Calculated properties

Compound, Symmetry, Case, experimental value, Method, Antiferromagnetic ordering temperature T_N by total-energy mapping [K]
Sr2Fe2O5, "P4/mmm, No. 123", transition: Néel, "Sr2Fe2O5 (brownmillerite, Ima2): Néel temperature 700 K (approximate)", "r2SCAN+U fit to orders, Monte Carlo", 648
MgCoTe2, "I-42d, No. 122", transition: Néel, -, "r2SCAN+rVV10 fit to orders, Monte Carlo", 210
thiospinel CoRh2S4, Fd-3m, transition: Néel, Néel temperature 400 K (spinel), "r2SCAN fit to orders, Monte Carlo", 319
TlMnCl3, Pnma, transition: Néel, TlMnCl3 (phase not stated): Néel temperature 118 K (neutron scattering), "r2SCAN+U fit to orders, Monte Carlo", 88
AgCoF3, "Pm-3m, No. 221", -, -, "r2SCAN+U fit to orders, Monte Carlo", 154
KMnCl3, "I4/mcm, No. 140", -, KMnCl3 (Pnma): Néel temperature 100 K (roughly), "r2SCAN+U+rVV10 fit to orders, Monte Carlo", 96
SrVHO2, "P4/mmm, No. 123", transition: Néel, Néel temperature 378 K, "r2SCAN fit to orders, Monte Carlo", 428
K2CoPdF6, P4/mmm, -, -, "r2SCAN+U fit to orders, Monte Carlo", 607
MgNiO2, "P4/mmm, No. 123", -, -, "r2SCAN+U+rVV10 fit to orders, Monte Carlo", 355
NaMn2AsTe, "I41md, No. 109", transition: Néel, -, "r2SCAN+rVV10 fit to orders, Monte Carlo", 487